Calculated properties

| compound | space group | system | functional | volume [Å³/atom] | measured |
|---|---|---|---|---|---|
| Sn (elemental tin) | P6$_{3}$/mmc, no. 194 | - | r2SCAN | 27.1 | Sn (I41/amd): volume 27.06 Å³/atom (298 K, diffraction) |
| CdCuCl$_{4}$ | C2/c, no. 15 | - | r²SCAN+rVV10 | 22.7 | - |
| Ti$_{2}$Cr$_{2}$LaCa$_{3}$O$_{12}$ | P1, no. 1 | - | HSE06 | 11.1 | - |
| Nb6Pd7 | R-3m | - | r2SCAN | 16.4 | - |
| Mn$_{2}$TbBaO$_{6}$ | Cmmm, no. 65 | - | r²SCAN+U | 11.6 | - |
| Ge3N4 | R-3m | - | HSE06+D3 | 10.7 | - |
| Al$_{2}$Co$_{3}$Y | P6/mmm, no. 191 | - | r2SCAN | 14.8 | - |
| Ti$_{2.5}$Zr$_{2.5}$Ge$_{3}$ | P6$_{3}$/mcm, no. 193 | random solid solution | r2SCAN | 18.0 | - |
| K3At2Cl | P-3m1 | - | r²SCAN+rVV10 | 40.3 | - |
| ordered Cd$_{0.5}$Hg$_{0.5}$Se | P3m1, no. 156 | - | r2SCAN | 29.2 | - |
| InBiO$_{2}$S | P4mm, no. 99 | - | PBEsol | 18.1 | - |
| Li$_{4}$NH (lithium nitride hydride) | I4$_{1}$/a, no. 88 | - | r2SCAN | 9.6 | volume 9.79 Å³/atom (293 K, diffraction) |
| NiSi$_{2}$ (nickel disilicide) | Fm$\bar{3}$m, no. 225 | - | PBEsol | 13.0 | volume 13.17 Å³/atom (diffraction) |
| InCu$_{4}$Co | F$\bar{4}$3m, no. 216 | under biaxial strain of -0.8% in the (001) plane | SevenNet-0 (machine-learned potential) | 13.4 | - |
| ZnAuPdLa | R3m, no. 160 | - | r2SCAN | 21.4 | - |
| ZrMg$_{2}$ | I4/mmm, no. 139 | - | r2SCAN | 22.3 | - |
| Al4Ni3Ag | P-4m2 | - | EAM (force field) | 14.9 | - |
| GaCuGeTe$_{4}$ | I$\bar{4}$, no. 82 | - | r²SCAN+rVV10 | 28.9 | - |
| Ir$_{2}$NbTi | P4/mmm, no. 123 | - | r2SCAN | 15.4 | - |
| Ga$_{2}$B$_{2}$N$_{3}$Sb | R3m, no. 160 | - | PBEsol | 11.6 | - |
| AgBaO$_{2}$ | Pnma, no. 62 | - | r2SCAN | 16.9 | - |
| WMoRuCo5 | C2 | - | r2SCAN | 11.7 | - |
| Ni$_{3}$Yb | R$\bar{3}$m, no. 166 | - | r2SCAN | 13.8 | - |
| LuNaK$_{2}$F$_{6}$ | I4/m, no. 87 | - | r2SCAN | 15.9 | - |